{"compound": "As₂CuO₈Sr₂", "space_group": "No. 12", "method": "HSE06", "theoretical smallest valence-to-conduction band separation at the same k-point [eV]": 4.29}
{"compound": "ordered Cd₀.₅Zn₀.₅F₂", "space_group": "No. 88", "method": "r²SCAN", "energy above hull (E_hull) [meV atom⁻¹]": 22, "atomisation energy per atom [eV/atom]": 3.53, "theoretical density [g cm⁻³]": 5.69}
{"compound": "BaAg9Zn3", "space_group": "C2/m", "method": "r²SCAN", "5p orbital population per Ba atom (occupied states)": 6.0, "barium 5p band centre (filled states only, Fermi level at zero) [eV]": -13.73, "4d orbital population per Ag atom (occupied states)": 9.9, "silver 4d band centre (filled states only, Fermi level at zero) [eV]": -4.97, "3d orbital population per Zn atom (occupied states)": 10, "zinc 3d band centre (filled states only, Fermi level at zero) [eV]": -7.65}
{"compound": "Fm-3m PbS(100) on C2/m BiS2(10-1)", "method": "r2SCAN+rVV10", "work of separation per unit area [J m⁻²]": 0.65, "smallest cross-interface atomic separation [Å]": 2.83, "interface dipole barrier [eV]": -0.64}
{"compound": "Al₃In₂PdY₃", "space_group": "No. 189", "method": "r²SCAN", "λ at the reflectance dip [nm]": 420, "minimum reflectance of the dip [%]": 47}
{"compound": "orthorhombic RuScSi", "method": "r²SCAN", "ρ(300 K) [uOhm cm]": 66}
{"compound": "CoF₅Fe", "space_group": "No. 71", "method": "r2SCAN+U", "magnetic ordering temperature in the mean-field approximation [K]": 318, "θCW [K]": -360}
{"compound": "Cs₂F₅Zn", "space_group": "No. 123", "system": "+2% biaxial (001) strain at constant perpendicular cell length", "method": "LDA", "remark": "doubtful: the average over energy may be far from the value at the Fermi level itself, and can even change the other way", "density of states within about 0.2 eV of the Fermi energy [states/eV per atom]": 0.888}
{"compound": "Bi₃Pt₂", "space_group": "No. 167", "method": "r2SCAN+rVV10", "EFG tensor eigenvalue Vzz for Bi [×10²¹ V/m²]": 25.0, "EFG asymmetry parameter η at the Bi site": 0.69, "magnitude of CQ(Bi) [MHz]": 255, "highest Bi NQR frequency [MHz]": 40.8}
{"compound": "Al₃CaLa₅", "space_group": "No. 193", "method": "r²SCAN", "formation energy per atom [eV/atom]": -0.3}
{"compound": "Ba2CaMg2As2F4", "space_group": "I4/mmm", "method": "HSE06", "theoretical smallest valence-to-conduction band separation at the same k-point [eV]": 2.19}
{"compound": "S₂SnTi", "space_group": "No. 166", "method": "r²SCAN", "imaginary part of the interband dielectric function at 3 eV": 5.5, "imaginary part of the interband dielectric function at 5 eV": 9.2}
{"compound": "MnTiF6", "space_group": "Fm-3m", "system": "+2% uniaxial strain along [111], other dimensions held", "method": "HSE06", "remark": "without LO-TO splitting", "ω_max(Γ) [cm-1]": 648}
{"compound": "HgO₆Ta₂", "space_group": "No. 62", "method": "r²SCAN", "magnetization M [μB per atom]": 0.0}
{"compound": "CdCsSe₃Sm", "space_group": "No. 63", "method": "r2SCAN+rVV10", "V/N [Å³/atom]": 32, "measured": "volume = 31.66 Å³/atom (153 K, diffraction)"}
{"compound": "F₆KRhSr", "space_group": "No. 149", "method": "r2SCAN+D3(BJ)-ATM", "theoretical smallest valence-to-conduction band gap at the same k-point [eV]": 2.660}